Calculated properties

Formula, Symmetry, Case, Theory, Remark, Result, observed
SrCa4O5, C2/m, at 600 K, r2SCAN meta-GGA, -, a-axis phonon thermal conductivity κph 3.8 W/m·K; lattice thermal conductivity along the b axis 4.6 W/m·K; lattice thermal conductivity along [001] 3.4 W/m·K, -
La2Nb2Ge2N, I4/mmm, -, r2SCAN meta-GGA, -, B/G ratio 1.77; longitudinal wave velocity 5.07 km/s; transverse sound velocity 2.87 km/s; mean sound speed 3.20 km/s; Debye temperature θD 345 K; minimal lattice thermal conductivity (k_min) 0.79 W/m·K, -
Nb2O2(Se2O5)(SeO3)2, Pc, "F on O's site, site 2a at 0.59 0.1 0.33", DD-RSH-CAM, further charges may be stable, trap level Et − Ev (-1/+1) 3.61 eV; trap depth Ec − Et (-1/+1) 1.29 eV, -
Zr5Pt4Au, P4/mmm, -, r2SCAN meta-GGA, -, "mass density 13.01 g/cc; ⟨dNN⟩ 2.922 angstrom; a-axis length 3.009 angstrom; unit-cell parameter c 20.21 angstrom; ⟨dNN⟩ (Zr site, 12-fold coordination) 2.960 angstrom", -
Sn2PbSiO8, C2/m, -, r2SCAN meta-GGA, -, average volume per atom 11.3 Å³/atom, -
La2Pt3ZnGe4, P-4m2, -, r2SCAN meta-GGA, -, interband ε2 averaged over 800–2500 nm 25, -
amorphous Zr70Cu30, -, -, r2SCAN meta-GGA, a learned potential made the glass, "ρ (Kubo-Greenwood, 300 K) 159 μΩ·cm", -
Sc4ZrIn5, P4/mmm, -, r2SCAN meta-GGA, -, indium 5p occupation number per atom 2.4; occupied In 5p band center relative to the Fermi level -2.59 eV, -
CaCdNb4O12, C2/m, -, r2SCAN0, -, theoretical band gap 5.96 eV, -
Ti2Sn3O10, Cmm2, negative charge carriers (e⁻), r2SCAN+SOC, -, maximum power factor per unit relaxation time (PF/τ) at 300 K 3.0 ×10¹⁰ W/(m K² s); maximum power factor per unit relaxation time (PF/τ) at 600 K 5.8 ×10¹⁰ W/(m K² s); maximum power factor per unit relaxation time (PF/τ) at 900 K 8.1 ×10¹⁰ W/(m K² s), -
Sc4AlGe7, I-4m2, -, r2SCAN meta-GGA, -, R at λ = 450 nm 52 %; R at λ = 550 nm 55 %; R at λ = 633 nm 57 %; R at λ = 650 nm 58 %, -
Pd5Te2, C2/m, -, r2SCAN+rVV10, -, theoretical band gap 0.00 eV, -
K4Fe3F12, C2/m, -, r2SCAN+U, -, T_ord (mean field) 190 K; Curie–Weiss θ -179 K, -
Al2CO, I-42d, -, DFT (PBEsol), -, heat of formation -1.27 eV/atom, -
BaPt2Cu, R-3m, -, r2SCAN meta-GGA, -, real part of the dielectric function at 633 nm -0.51; imaginary permittivity ε″ at 633 nm 8.7, -
Sm2Te5, Cmcm, -, r2SCAN+rVV10, -, D(EF) 0.16 per eV per atom, -
Nb2AlC MAX phase, P63/mmc, -, vdW-DF3-opt2, -, rigidity modulus μ of the isotropic aggregate 118 GPa; Young's modulus of a randomly oriented polycrystal 290 GPa; isotropic Poisson's ratio 0.233; elastic tensor component C11 321 GPa; elastic tensor component C12 96.3 GPa; elastic tensor component C13 123 GPa, "shear modulus 117 GPa, Young's modulus 286 GPa, Poisson's ratio 0.21 (polycrystal, ultrasonic speeds of sound)"
4H SiC(11-20) on Fm-3m KBr(100), -, -, r2SCAN+rVV10 with HSE06 band edges, -, band offset VBM(SiC) − VBM(KBr) 1.56 eV; band offset CBM(SiC) − CBM(KBr) -0.810 eV, -
Rb3VF6, P-1, -, r2SCAN+U, -, heat of formation -3.15 eV/atom, -
Zr2InMg, P4/mmm, on the lattice of Zr2InAl, DFT-LDA, -, DOS near EF (about ±0.2 eV) 0.790 states/eV per atom; Fermi velocity averaged over the Fermi surface 3.485 10⁵ m/s, -
Mg2PdGa3, Pmm2, -, r2SCAN meta-GGA, -, average volume per atom 17.3 Å³/atom, -
Ba2Pd2In, Cmmm, -, r2SCAN meta-GGA, -, average volume per atom 29.5 Å³/atom, -
CaAgZn11, C2/m, -, r2SCAN meta-GGA, -, spectral width of the hyperbolic regime 0.00 eV; interband ε2 averaged over 800–2500 nm 54, -
Li3AlF6, Pna21, interstitial F, r2SCAN with HSE06 band edges, -, number of unpaired electrons (q = +1) 0.00; number of unpaired electrons (q = 0) 1; number of unpaired electrons (q = -1) 0.00, -
(HBr)2(Se2Br2), P1, -, r2SCAN+rVV10, -, density-of-states mass of conduction electrons 2.9 m_0; effective density of states for electrons at T = 300 K 1.2e+20 per cm³; spacing of the two lowest CBs 0.83 eV; mh 1.0 m_0; effective hole mass for density of states calculations 2.9 m_0; 300 K effective density of valence-band states NV 1.2e+20 per cm³, -
Ga2S3, Imm2, "Ga self-interstitial, in the growth that favours it most", r2SCAN with HSE06 band edges, -, formation energy (EF = Eg/2) 2.38 eV, -
BaMnRhAs2, I-4m2, -, r2SCAN meta-GGA, -, Ba 5d partial density of states at the Fermi level per eV per Ba atom 0.25; Mn 3d partial density of states at the Fermi level per eV per Mn atom 0.38; Rh 4d partial density of states at the Fermi level per eV per Rh atom 0.76; As 4s partial density of states at the Fermi level per eV per As atom 0.023; As 4p partial density of states at the Fermi level per eV per As atom 0.36, -
KLa(NH2)4, C2/c, -, r2SCAN meta-GGA, -, average Bader volume of K 21.4 Å^3; average Bader volume of La 20.5 Å^3; average Bader volume of N 20.6 Å^3; average Bader volume of H 5.6 Å^3, -
CoV2O6, P21/c, -, HSE06 hybrid DFT, -, theoretical band gap 2.62 eV, -
Ni(NO3)2, I41/a, -, r2SCAN+U, -, mass density 2.45 g/cc; energy above the convex hull of competing phases 46 meV per atom, -
MnFe, P-3m1, -, r2SCAN meta-GGA, -, wavelength of the dip in reflectivity 460 nm; reflectance at the dip 53 %, -
Cs2ThBr5Cl, I4mm, -, r2SCAN+rVV10, -, averaged Cs self-IFC 16 N/m; averaged Th self-IFC 229 N/m; averaged Br self-IFC 55 N/m; averaged Cl self-IFC 57 N/m, -